Sn2O3 in R-3 (at 300 K) was studied in r²SCAN+rVV10, where its third- to second-order force ratio F$_3$/F$_2$ in percent at classical thermal displacements equals 16, its 100 × τ$_{4ph}$⁻¹/τ$_{total}$⁻¹ for heat-carrying modes equals 4 and its percentage of κ$_{lat}$ carried by phonon coherences equals 1.
Within r²SCAN, Ru$_2$Ba$_5$O$_9$Cl$_2$ in P6$_3$/mmc is found to have an electron occupation of the 3p subshell per chlorine atom of 5.8 and an occupied Cl 3p band center relative to the valence band maximum of -3.17 eV.
LuLaTe$_3$ in Fddd was studied in r²SCAN+rVV10, where its mass density equals 6.42 g/cm³, its decomposition energy (negative if stable) equals 82 meV/atom and its atomisation energy per atom equals 4.91 eV/atom.
A neutral W interstitial in SrW4O12 in Im-3m (34-atom cell) was studied in HSE (remark: doubtful: the cell's symmetry or starting geometry may have kept it from a lower structure), where its N(E) within ~0.4 eV of E$_F$ equals 0.238 states/eV per atom.
When unstrained Sr2CuInO3S (P4/nmm) is measured, the band gap is 2.29 eV (powder, diffuse reflectance). Within DSH, Sr2CuInO3S in P4/nmm (+1.6% biaxial strain in the (001) plane, other dimensions held) is found to have a theoretical smallest direct gap of 2.768 eV.
Within r²SCAN+rVV10 with HSE06 band edges, the tetragonal Ta$_2$B (101)/hexagonal Si$_3$N$_4$ (10$\bar{1}$0) contact (remark: this method failed a lab check: a barrier's change between two metals on one substrate) is found to have an n-type Schottky barrier height of 3.05 eV and a p-type Schottky barrier height of 2.74 eV.
Within r²SCAN + SOC, BiSbTe$_3$ in P2$_1$/m (remark: The undoped crystal's own electrons and holes change the coefficient by 10 μV/K or more up to 10¹⁸ per cm³ at 300 K, up to 10²⁰ at 600 K and up to 10²⁰ at 900 K, and the second set's often at heavier doping and lower temperature too. Those values, of which some even have their sign reversed, hang on the gap, and on giving electrons and holes the same relaxation time. r2SCAN usually makes a gap too narrow. HSE06 gives these bands a gap of 0.33 eV) is found to have an intrinsic Seebeck coefficient at 300 K with DOS scattering of -232 μV/K, an intrinsic Seebeck coefficient at 600 K with DOS scattering of -180 μV/K and an intrinsic Seebeck coefficient at 900 K with DOS scattering of -130 μV/K.
Cu$_3$PtBa$_2$Sb$_4$ in P$\bar{4}$m2 was studied in r²SCAN, where its spectral position of the reflectivity minimum equals 650 nm and its dip reflectance equals 37 %.
amorphous Se-As-Te (30 at.% As and 9 at.% Te, balance Se) was studied in r²SCAN with HSE06's shift (remark: a learned potential made the glass), where its refractive index at a wavelength of 1550 nm equals 3.036.
Within HSE, Cr$_3$AlFeMgO$_8$ in P1 is found to have a size of the largest magnetic moment inside any iron atomic sphere of 3.32 Bohr magnetons and a size of the largest magnetic moment inside any chromium atomic sphere of 2.47 Bohr magnetons.
Within HSE, Tl$_2$SiF$_6$ in Fm$\bar{3}$m is found to have a theoretical bandgap of 6.05 eV.
BaZn3Ga in I4mm was studied in r²SCAN, where its total magnetic moment per atom equals 0.00 Bohr magnetons per atom.
Within r²SCAN, SnZn$_2$GeAs$_4$ in I$\bar{4}$ (temperature: 600 K) is found to have a median mean free path of heat-carrying phonons of 97 nm, a median group velocity of heat-carrying phonons of 2.4 km/s and a median heat-carrier lifetime of 36 ps.
CuSrTeF in P4/nmm was studied in HSE, where its theoretical bandgap equals 2.54 eV.
Within r²SCAN+rVV10, BaSbSe$_2$F in P$\bar{1}$ is found to have a Ba root mean square displacement (1D RMSD) at 0 K of 0.039 Å, a Sb root mean square displacement (1D RMSD) at 0 K of 0.043 Å, a Se root mean square displacement (1D RMSD) at 0 K of 0.050 Å and a F root mean square displacement (1D RMSD) at 0 K of 0.067 Å.
Within HSE, an In-for-Al substitution in amorphous Al$_2$SiO$_5$ (site-averaged) (remark: this method missed its lab check; a learned potential made the glass; HSE06 spreads holes too much in silica; only 3 of 6 sites gave a value) is found to have a vertical CTL (0 → -1) vs. VBM of 5.92 eV and a vertical defect level below E$_c$, charge state 0 to -1 of -0.22 eV.
Within r²SCAN with HSE06 band edges, Y on Sc's site in YSc3O6 in Ia-3 (in the growth that favours it most) is found to have a formation energy with the Fermi level at midgap of 0.12 eV.
Within HSE, Cu$_{16}$Y$_7$LiO$_{32}$ in P1 (remark: the magnetic order is undecided) is found to have a total magnetic moment per atom of 0.04 Bohr magnetons per atom.
Zr$_2$SiC in P6$_3$/mmc was studied in GGA-PBEsol, where its E$_{form}$ equals -0.86 eV/atom.
A dilute Au impurity in Al$_2$Sr$_3$Ge$_2$ in Immm was studied in r²SCAN (remark: it replaces Al; with a chemical potential of -0.41 eV for the replaced atom), where its solution energy E$_{sol}$ (elemental solute reference) equals -1.01 eV.
Within r²SCAN, AgPtPdSb in F$\bar{4}$3m is found to have a ratio of absorption cross-section to particle volume for a small sphere suspended in water at wavelengths of 400 to 700 nm of 17 μm²/μm³ and a ratio of absorption cross-section to particle volume for a small sphere suspended in water at wavelengths of 700 to 1350 nm of 8.2 μm²/μm³.
HoSI in Pmmn was studied in r²SCAN+rVV10 (remark: 4f levels left out), where its distance to the convex hull equals 0.0 meV/atom, its mass density equals 5.37 g/cm³ and its formation energy E$_f$ calculated with spin–orbit coupling (SOC) equals -2.063 eV/atom.
Within GGA-PBEsol, Ni$_3$Rh$_4$ in Cm (at 5 GPa) is found to have a N(E) within ~0.2 eV of E$_F$ of 1.602 states/eV per atom, a degree of spin polarisation around E$_F$ of -8.98 % and a maximum atom-resolved spin moment of 0.466 Bohr magnetons.
Within an independent-particle absorption spectrum (r²SCAN, shifted to HSE06's gap), GaIn$_2$SiS$_3$ in P$\bar{3}$m1 is found to have a theoretical absorption onset offset E$_{onset}$ − E$_g$ of 0.43 eV, a 589 nm birefringence of 0.192 and a RI at 589 nm of 2.92.